Computed values

crystal  space group  method  remark  total (electronic + ionic) dielectric constant  experiment
AgCrS4Sn  Imma  r²SCAN and PBEsol+U  -  14.3  -
cobalt titanate (CoTiO3)  R-3  r²SCAN+rVV10, with HSE06's ε∞  -  20.1  static permittivity 18.96 (powder, 0 K, capacitance at 1 kHz)
ZnMnTeSe  R3m  r²SCAN+rVV10 and HSE06  -  8.8  -
melilite-type BeCa2O7Si2  -  r2SCAN  -  8.3  -
Zr2GeSiO8  C2/m  PBEsol  doubtful  28.0  -
BeS2Zn  Pmc21  r2SCAN  -  7.9  -
tetragonal dysprosium niobate  -  r2SCAN  -  18.6  DyNbO4 (C2/c): static permittivity 17.8 (ceramic, microwave frequency (GHz))
In2S2Se  I41md  r²SCAN+rVV10  -  7.7  -